- Tb3Fe5O12 (garnet, Ia-3d, 160 atoms per cell, 298 K): unit cell volume (experimental) 1923 Å³, or 12.02 Å³ per atom
- Ba2SnO4 (I4/mmm, Z = 2, diffraction): unit cell volume (experimental) 226.3 Å³, or 16.17 Å³ per atom
- Lu6Ge4O17 (P2/c, Z = 2, diffraction): unit cell volume (experimental) 727.2 Å³, or 13.47 Å³ per atom
- LaErO3 (Pnma, 20 atoms per cell, diffraction): unit cell volume (experimental) 300.1 Å³, or 15.00 Å³ per atom
- CdSnO3 (R-3, hexagonal axes, 30 atoms per cell): unit cell volume (experimental) 385.2 Å³, or 12.84 Å³ per atom
- GdMg2 (Fd-3m, Z = 8, diffraction): unit cell volume (experimental) 625 Å³, or 26.04 Å³ per atom
- EuMn2O5 (Pbam, Z = 4, diffraction): unit cell volume (experimental) 360.2 Å³, or 11.26 Å³ per atom
- TlNO3 (Pnma, 40 atoms per cell, 300 K, diffraction): unit cell volume (experimental) 624.4 Å³, or 15.61 Å³ per atom
- Er4RhIn (F-43m, Z = 16, X-ray diffraction): unit cell volume (experimental) 2420 Å³, or 25.20 Å³ per atom
- ZrRh (Pnma, 8 atoms per cell, diffraction): unit cell volume (experimental) 157.3 Å³, or 19.66 Å³ per atom
- Cs2NaHoCl6 (cubic elpasolite, Fm-3m, Z = 4, 300 K): unit cell volume (experimental) 1234 Å³, or 30.85 Å³ per atom
- Sr2FeCuSeO3 (P4/nmm, 16 atoms per cell, 300 K, synchrotron powder X-ray diffraction): unit cell volume (experimental) 247.6 Å³, or 15.48 Å³ per atom
- H7C5I3N2 (P-1, 34 atoms per cell, 100 K, diffraction): unit cell volume (experimental) 539.5 Å³, or 15.87 Å³ per atom
- KF (Fm-3m, Z = 4, single crystal): unit cell volume (experimental) 153.1 Å³, or 19.14 Å³ per atom
- Mn3Cr2Ge3O12 (garnet, Ia-3d, Z = 8, X-ray diffraction): unit cell volume (experimental) 1740 Å³, or 10.87 Å³ per atom
- PtP2 (C2, Pa-3, Z = 4): unit cell volume (experimental) 184.7 Å³, or 15.39 Å³ per atom
- CeNi (Cmcm, 8 atoms per cell, 298 K, synchrotron X-ray powder diffraction): unit cell volume (experimental) 173.4 Å³, or 21.67 Å³ per atom
- ZrB12 (cubic, Fm-3m, 52 atoms per cell): unit cell volume (experimental) 409 Å³, or 7.87 Å³ per atom
- Zr6FeSb2 (P-62m, 9 atoms per cell, polycrystal, powder XRD): unit cell volume (experimental) 190.6 Å³, or 21.18 Å³ per atom
- CrTa3S6 (P6322, Z = 2, 293 K, single crystal X-ray diffraction): unit cell volume (experimental) 344.4 Å³, or 17.22 Å³ per atom
- K2Mo3As4O20 (C2/c, 116 atoms per cell, 293 K, diffraction): unit cell volume (experimental) 1717 Å³, or 14.80 Å³ per atom
- Pt (fcc, Fm-3m, 4 atoms per cell): unit cell volume (experimental) 60.42 Å³, or 15.10 Å³ per atom
- Nb3As (Ti3P type, P42/n, 32 atoms per cell, X-ray diffraction): unit cell volume (experimental) 550.9 Å³, or 17.22 Å³ per atom
- NaPb3 (AuCu3 I type (L1_2), Pm-3m, 4 atoms per cell): unit cell volume (experimental) 116.5 Å³, or 29.13 Å³ per atom
- Ga3Tb (β, Cu3Au type, Pm-3m, 4 atoms per cell): unit cell volume (experimental) 78.68 Å³, or 19.67 Å³ per atom
- MgNi3B2 (P6422, 18 atoms per cell, powder X-ray diffraction): unit cell volume (experimental) 181.2 Å³, or 10.07 Å³ per atom
- Zn36Ga5Ni8 (P-43m, 49 atoms per cell, diffraction): unit cell volume (experimental) 692.8 Å³, or 14.14 Å³ per atom
- ErAgGe (P-62m, 9 atoms per cell, single crystal, single-crystal X-ray diffraction): unit cell volume (experimental) 180.1 Å³, or 20.01 Å³ per atom
- H5C6I2N (P212121, 56 atoms per cell, 200 K, diffraction): unit cell volume (experimental) 816.5 Å³, or 14.58 Å³ per atom
- AgGaSe2 (I-42d, 16 atoms per cell, experiment): unit cell volume (experimental) 387.4 Å³, or 24.21 Å³ per atom
- C6H13InO3 (P1, Z = 2, 100 K, diffraction): unit cell volume (experimental) 471.4 Å³, or 10.25 Å³ per atom
- LiAl (δ, cubic, Fd-3m, 16 atoms per cell): unit cell volume (experimental) 258.5 Å³, or 16.15 Å³ per atom